Computed values

rock-salt magnesium monosulfide in Fm$\bar{3}$m, no. 225 / diffusion Monte Carlo on cohesion (with LDA's fixed nodes) / E$_{coh}$ (DMC): 3.93 eV/atom [observed: cohesive energy 4.04 eV per atom (with the zero-point energy taken out)]
rock-salt magnesium selenide / diffusion Monte Carlo on cohesion (with LDA's fixed nodes) / E$_{coh}$ (DMC): 3.56 eV/atom [observed: MgSe (phase not stated): cohesive energy 662 kJ/mol (heats of formation)]
trigonal Ca$_{2}$MgC$_{3}$O$_{9}$ in P31c, no. 159 / diffusion Monte Carlo on cohesion (with LDA's fixed nodes) / E$_{coh}$ (DMC): 5.87 eV/atom
trigonal Mg$_{5}$Te$_{4}$Se in P3m1, no. 156 / diffusion Monte Carlo on cohesion (with LDA's fixed nodes) / E$_{coh}$ (DMC): 3.18 eV/atom